DFT results

AgMg2GaSe4 [I-42m] by GW (G₀W₀@r2SCAN) => calculated Eg 3.0 eV
monoclinic Hf2S2SnTe6Zr [P2/m] by rev-vdW-DF2 => volume 30 Å3/atom
rhombohedral Al6Gd2PtSi4 [R-3m] by r2SCAN => volume 20 Å3/atom [lab value: volume = 19.64 Å³/atom (293 K, diffraction)]
monoclinic Ge2MnO6Sr [C2/c], (110) face by r2SCAN+U+rVV10 => surface semi-local DFT electron affinity (EA) 3.68 eV, VBM depth below vacuum (semi-local functional) 5.57 eV
trigonal FeGaIrO6 [P-31c] by r2SCAN+U => spacing between the uppermost valence band and the next one of like spin 0.00 eV
hexagonal O3ScY [P63/mmc], valence-band holes by r2SCAN with spin–orbit coupling => maximum power factor divided by relaxation time at 300 K 22 ×10¹⁰ W/(m K² s), maximum power factor divided by relaxation time at 600 K 51 ×10¹⁰ W/(m K² s)
ScMgNiGa [F-43m] by r2SCAN => N_3d(EF) of Sc in states/(eV·Sc atom) 0.84, N_3d(EF) of Ni in states/(eV·Ni atom) 0.75, N_4s(EF) of Ga in states/(eV·Ga atom) 0.034, N_4p(EF) of Ga in states/(eV·Ga atom) 0.39
rhombohedral Ba4LaNi3O12 [R-3m] by r2SCAN => maximum on-site magnetic moment 0.09 Bohr magnetons, μ0M 0.04 T, unsigned degree of spin polarisation at EF 95 %, energy advantage of parallel spin alignment over the best alternative arrangement 10 meV per magnetic atom